Computed values

Formula & Space group & System & observed & Method & Remark & Calculated smallest valence-to-conduction band gap at the same k-point [eV] \\
\hline
orthorhombic MgNiO3 (100) surface & Pnma & 10.2 Å thick film & - & HSEsol & - & 1.149 \\
rhombohedral Ba3Bi2 & R-3c & - & - & HSE & - & 1.229 \\
NaBO2 & I-42d & - & - & DFT-LDA & - & 6.718 \\
HfSi2GeO8 & Cmm2 & - & - & HSE & - & 4.650 \\
monoclinic C4H21NO6 & P21/m & - & - & DD-r2SCANH & - & 8.824 \\
monoclinic Pb3Se2Te & P2/m & - & - & GGA-PBEsol & doubtful: the gap is so narrow that the bands may be crossed or inverted & 0.034 \\
Rb2ZrCl2Br4 & C2/m & +2% uniaxial strain along [010], other dimensions held & - & HSE & - & 4.103 \\
trigonal Sr2CdZnO2S2 & P3m1 & lattice fixed to that of Ba2CdZnO2S2 & - & HSEsol & - & 2.756 \\
monoclinic C4H6 & C2/m & -2.25% biaxial (001) strain at constant perpendicular cell length & - & HSE06+D3(BJ) & - & 6.205 \\
tetragonal Sr2AlNbO6 & I4/m & -1.2% [110] uniaxial strain & - & HSE & - & 4.577 \\
tetragonal Sr4Sn3O10 & I4/mmm & - & - & r2SCAN50 & - & 7.535 \\
tetragonal InAlP2 & P-4m2 & biaxial ε_∥ = +0.5%, (110) plane & In0.5Al0.5P (zincblende random alloy, F-43m): smallest direct gap = 2.6 eV (film, low-temperature optical absorption) & DD-RSH-CAM & - & 2.348 \\
CuAgZnSnS4 & I-4 & - & CuAgZnSnS4 (I-4): band gap = 1.57 eV (film, reflectance) & HSE & - & 1.217 \\
chalcopyrite LiInTe2 & I-42d & - & band gap = 1.5 eV (tetragonal, direct) & HSE06@PBE & - & 2.211 \\
tetragonal MgAg2TiS4 (100) surface & I-4 & 5.6 Å thick film & - & HSE & - & 2.880 \\
Ca3In2As4 & C2/m & - & - & GGA-PBEsol & doubtful: the gap is so narrow that the bands may be crossed or inverted & 0.358 \\